DFT results

MoEuLi3N4 (I222, orthorhombic) was studied in the Hubbard-I limit (on PBEsol, with multiplets scaled to measurement), where its charge-transfer energy from the filled bands to the 4f shell equals 1.6 eV and its valence of the lanthanide in the Hubbard-I limit equals 3.